First-principles data

* YbCu2Si2 in I4/mmm: DFT (r2SCAN) G 68.3 GPa, Young's modulus of elasticity 170 GPa, Poisson's ratio 0.24, mass density 7.63 g/cc, bulk modulus 110 GPa, elastic anisotropy index Aᵁ 0.19 [measured: bulk modulus = 168 GPa]